Computed values

## B₄MoTi₃W₂ [Amm2]
r2SCAN results
calculated density: 9.48 g/cm³
E_compound − E_competing phases: 31 meV/atom
crystal binding energy relative to isolated atoms: 6.73 eV/atom
N(E_F): 0.26 per eV per atom

## AuI₂ [C2/m]
r²SCAN+rVV10 results
calculated density: 7.20 g/cm³
E_compound − E_competing phases: 24 meV/atom
crystal binding energy relative to isolated atoms: 2.26 eV/atom
N(E_F): 0.58 per eV per atom

## HfV2Pd2 [Cmcm]
r2SCAN results
calculated density: 10.54 g/cm³
average nearest-neighbor distance: 2.641 angstrom
unit cell dimension a: 4.430 angstrom
b-axis lattice constant: 15.82 angstrom
c lattice constant: 4.437 angstrom
mean separation ⟨d⟩ between vanadium and its 8 closest neighbors: 2.698 angstrom

## Hf₂NiS₄ [P1̄]
r2SCAN results
calculated density: 6.83 g/cm³
E_compound − E_competing phases: 8 meV/atom
crystal binding energy relative to isolated atoms: 5.71 eV/atom

## MnMoN₂ [Pbcm]
r2SCAN results
calculated density: 7.39 g/cm³
E_compound − E_competing phases: 11 meV/atom
crystal binding energy relative to isolated atoms: 5.24 eV/atom

## AuAgZn2 [Fm-3m]
r2SCAN results
calculated density: 11.64 g/cm³
average nearest-neighbor distance: 2.722 angstrom
unit cell dimension a: 6.287 angstrom
average Au-site bond length (8 nearest neighbors): 2.722 angstrom
experiment: a = 6.296 Å (diffraction)

## Ca₆N₁₄Ta₇ [P6₃/m]
r2SCAN results
calculated density: 8.51 g/cm³
E_compound − E_competing phases: 138 meV/atom
crystal binding energy relative to isolated atoms: 6.31 eV/atom
N(E_F): 0.15 per eV per atom

## glassy Ge₀.₁₆As₀.₂Te₀.₃₅Se₀.₂₉
r²SCAN+rVV10 results
remark: a learned potential made the glass
mass density (ρ): 4.914 g/cm³
elastic modulus: 19.185 GPa
CN_avg: 2.540
mean bond length ⟨d⟩: 2.538 angstrom
formation energy per atom: -0.011 eV/atom